Calculated properties

NiCu3Ag (Cm) was studied in SCAN (remark: doubtful: it includes the strain energy of another functional's geometry), where its formation energy equals 0.13 eV per atom.
In experiments on Sn2Nb2O7 (pyrochlore, cubic, Fd-3m), the band gap is 2.22 eV (powder, UV-vis diffuse reflectance). Within r2SCANh, Sn₂Nb₂O₇ (C2/m) is found to have a calculated least direct gap of 2.74 eV, a calculated band gap with spin-orbit coupling of 2.52 eV, a density of 5.69 g/cm³ and an energy above competing phases of 110 meV/atom.
Within r2SCAN, HoMo₂SbO₉ (C2/c) is found to have a mean Bader charge (Ho) of 2.34 e, a mean Bader charge (Mo) of 2.75 e, a mean Bader charge (Sb) of 2.02 e and a mean Bader charge (O) of -1.10 e.
Within r2SCAN+rVV10 shifted to the HSE06 gap, K2NpGeSe4 (P2/m) is found to have a refractive index at 589 nm (nearly perpendicular to the ab plane) of 2.55, a refractive index at 589 nm (along b) of 2.92 and a refractive index at 589 nm (at 5° from a) of 3.38.
Co₂MnO₆ (Cmce) was studied in r2SCAN+U+rVV10, where its mean Bader basin volume (Co) equals 6.7 Å³, its mean Bader basin volume (Mn) equals 6.7 Å³ and its mean Bader basin volume (O) equals 12.0 Å³.
A randomly substituted solid solution of Y₁.₇₅Gd₀.₂₅O₃ (Ia-3) was studied in r2SCAN, where its mean nearest neighbour distances (Y–O) equals 2.29 Å and its mean nearest neighbour distances (Gd–O) equals 2.32 Å.
Within r2SCAN with HSE06 band edges, the Tm_Rb defect in RbTmO₂ (R-3m) (under the most favorable growth conditions for the defect) (remark: further charges may be stable) is found to have a formation energy with Fermi level at valence band top (charge +2) of -3.64 eV, a formation energy with Fermi level at valence band top (charge +1) of 0.60 eV and a formation energy with Fermi level at valence band top (charge 0) of 5.71 eV.
Within PBEsol, Rb₂NiZn₆ (P321) is found to have a volume of 26.8 Å³ per atom.